First-principles data

1. Li2 O2 Zn1 (P2/m): r2SCANh calculated least direct gap 3.90 eV, density 3.92 g/cm³, energy above competing phases 80 meV/atom
2. Ag1 Al1 P2 Se6 (C2): hybrid DFT (HSE06) calculated least direct gap 2.30 eV
3. Ca1 I8 Mg3 (P-3m1): hybrid DFT (HSE06) calculated least direct gap 4.63 eV
4. Cl2 Si1 Y2 (R-3m): hybrid DFT (HSE06) calculated least direct gap 0.86 eV
5. Na4 P2 Se6 (Cmce): hybrid DFT (HSE06) calculated least direct gap 3.00 eV
6. Ba1 I4 Pb1 (R-3m): hybrid DFT (HSE06) calculated least direct gap 3.51 eV
7. EuGd2O4Cl (I-4m2): DFT (r2SCAN) calculated least direct gap 0.92 eV
8. Cs2 Eu1 F6 (I4/mmm): DFT (r2SCAN) calculated least direct gap 0.77 eV
9. Ba1 Cd1 F1 Sb1 (P4/nmm): hybrid DFT (HSE06) calculated least direct gap 0.87 eV
10. Be1 Cu2 S2 (C222): hybrid DFT (HSE06) calculated least direct gap 2.45 eV, density 4.09 g/cm³, energy above competing phases 195 meV/atom
11. cubic RbMgF3: hybrid DFT (HSE06) calculated least direct gap 9.60 eV, density 4.07 g/cm³, energy above competing phases -19 meV/atom
12. Be1 P1 Rb1 (P63/mmc): hybrid DFT (HSE06) calculated least direct gap 1.68 eV, density 3.11 g/cm³
13. Ag1 Bi1 Te2 (P3m1): hybrid DFT (HSE06) calculated least direct gap 1.19 eV; vs measured: Ag1 Bi1 Te2 (rocksalt (B1), Fm-3m): band gap = 0.3 eV
14. B2H6 (Cmce): hybrid DFT (HSE06) calculated least direct gap 6.12 eV
15. LiLa2SbO6 (P21/c): hybrid DFT (HSE06) calculated least direct gap 6.29 eV
16. RhVO4 (P-421m): hybrid DFT (HSE06) calculated least direct gap 1.44 eV
17. Ba2 I1 N1 (R-3m): r2SCAN+rVV10 calculated least direct gap 1.26 eV
18. As1 Ge1 Se1 (Amm2): hybrid DFT (HSE06) calculated least direct gap 1.06 eV
19. I3 Rh1 Te6 (R-3c): hybrid DFT (HSE06) calculated least direct gap 1.44 eV
20. post-perovskite NaZnF3: hybrid DFT (HSE06) calculated least direct gap 6.88 eV, density 4.16 g/cm³, energy above competing phases 18 meV/atom
21. HgCdSe2 (P-4m2): HSE06+D3 calculated least direct gap 0.69 eV, density 7.00 g/cm³, energy above competing phases 4 meV/atom
22. F2 Fe1 I2 Mn1 (I4122): r2SCAN+U calculated least direct gap 3.14 eV
23. tetragonal PbTiO3 (P4mm): hybrid DFT (HSE06) calculated least direct gap 3.98 eV
24. Ba1 Ge2 O6 Sr1 (C2/c): hybrid DFT (HSE06) calculated least direct gap 5.09 eV
25. Li1 Nb1 O6 W1 (R3): hybrid DFT (HSE06) calculated least direct gap 4.37 eV
26. senarmontite (Sb2O3): hybrid DFT (HSE06) calculated least direct gap 4.35 eV; vs measured: Sb2O3 (Pccn): band gap = 3.32 eV (powder, UV-Vis diffuse reflectance)
27. CsMgAs (P63/mmc): HSEsol calculated least direct gap 1.31 eV, density 3.83 g/cm³, energy above competing phases 168 meV/atom
28. Li1 S2 Sb1 (Pmn21): hybrid DFT (HSE06) calculated least direct gap 1.03 eV, density 3.32 g/cm³
29. HgIn2S4 (Fd-3m): hybrid DFT (HSE06) calculated least direct gap 1.78 eV; vs measured: smallest direct gap = 1.75 eV (optical reflection)
30. Br3 Ir1 Te6 (R-3c): hybrid DFT (HSE06) calculated least direct gap 1.82 eV
31. O4 P1 Tl3 (P63): hybrid DFT (HSE06) calculated least direct gap 3.76 eV, density 6.76 g/cm³, energy above competing phases -200 meV/atom
32. TbBiTe3 (Fddd): hybrid DFT (HSE06) (remark: 4f levels left out) calculated least direct gap 0.95 eV